{"formula": "3R-silver indium oxide", "expt.": "volume = 14.63 Å³/atom (diffraction)", "xc": "DFT-LDA", "volume per atom [Å3/atom]": 14.1}
{"formula": "intermetallic Ba5Mg4Zn4", "sg": "I4/m", "xc": "r2SCAN meta-GGA", "volume per atom [Å3/atom]": 32.5}
{"formula": "strontium tetraborate (SrB4O7)", "sg": "Pmn21", "expt.": "volume = 8.42 Å³/atom (diffraction)", "xc": "r²SCAN+D4", "volume per atom [Å3/atom]": 8.3}
{"formula": "KCoTc2O8", "sg": "P-3", "xc": "r²SCAN+U", "volume per atom [Å3/atom]": 15.6}
{"formula": "intermetallic PdAl", "sg": "P213", "xc": "DFT-LDA", "volume per atom [Å3/atom]": 13.9}
{"formula": "Y2MgSiO6", "sg": "R-3", "xc": "MACE-MPA-0 (machine-learned potential)", "volume per atom [Å3/atom]": 10.6}
{"formula": "A7 antimony", "case": "under biaxial strain of +1.5% in the (10-10) plane", "expt.": "unstrained Sb (R-3m): volume = 30.14 Å³/atom (diffraction)", "xc": "DFT (PBEsol)", "volume per atom [Å3/atom]": 30.4}
{"formula": "intermetallic CaPtAg", "sg": "Imma", "xc": "r2SCAN meta-GGA", "volume per atom [Å3/atom]": 19.9}
{"formula": "Sn2AuSiAs3", "sg": "P1", "xc": "r²SCAN+rVV10", "volume per atom [Å3/atom]": 23.1}
{"formula": "PbCdUO6 (lead cadmium uranium oxide)", "sg": "Pmma", "xc": "r2SCAN meta-GGA", "volume per atom [Å3/atom]": 14.2}
{"formula": "intermetallic Pt7Cu4", "sg": "P-1", "xc": "MEAM (force field)", "volume per atom [Å3/atom]": 14.1}
{"formula": "KTlPaBr6 (potassium thallium protactinium bromide)", "sg": "P-31c", "xc": "r²SCAN+rVV10", "volume per atom [Å3/atom]": 38.9}
{"formula": "Mg2Hf2SbAs", "sg": "Cmcm", "xc": "PET-OMat-S (machine-learned potential)", "volume per atom [Å3/atom]": 21.9}
{"formula": "Ba2AsBr", "sg": "R-3m", "xc": "DFT (PBEsol)", "volume per atom [Å3/atom]": 37.1}
{"formula": "LiMnVO4", "sg": "Cmcm", "expt.": "volume = 11.45 Å³/atom (297 K, diffraction)", "xc": "r²SCAN+U", "volume per atom [Å3/atom]": 11.3}
{"formula": "Ta3As (tantalum arsenide)", "sg": "C2/c", "expt.": "volume = 17.00 Å³/atom (diffraction)", "xc": "r2SCAN meta-GGA", "volume per atom [Å3/atom]": 17.1}
{"formula": "La2Zn2I (lanthanum zinc iodide)", "sg": "R-3m", "xc": "r²SCAN+rVV10", "volume per atom [Å3/atom]": 28.3}
{"formula": "Na7VO6 (sodium vanadium oxide)", "sg": "Pna21", "xc": "r2SCAN meta-GGA", "volume per atom [Å3/atom]": 14.1}
{"formula": "orthorhombic MgGeN2", "sg": "Pna21", "xc": "r²SCAN+rVV10", "volume per atom [Å3/atom]": 11.7}
{"formula": "ScPdCu3Ni", "sg": "R3m", "xc": "optPBE-vdW", "volume per atom [Å3/atom]": 13.8}
{"formula": "Sc2GeSe4", "sg": "R-3m", "xc": "rVV10", "volume per atom [Å3/atom]": 26.4}
{"formula": "Ag2HgSnTe4 (silver mercury tin telluride)", "sg": "Amm2", "xc": "r2SCAN meta-GGA", "volume per atom [Å3/atom]": 34.1}
{"formula": "beta-arsenic telluride", "sg": "R-3m", "case": "spin-unpolarized", "expt.": "As2Te3 (C2/m): volume = 28.25 Å³/atom (diffraction)", "xc": "r2SCAN meta-GGA", "volume per atom [Å3/atom]": 29.5}
{"formula": "intermetallic Ti3NbIr2", "sg": "Cmmm", "xc": "r2SCAN meta-GGA", "volume per atom [Å3/atom]": 15.4}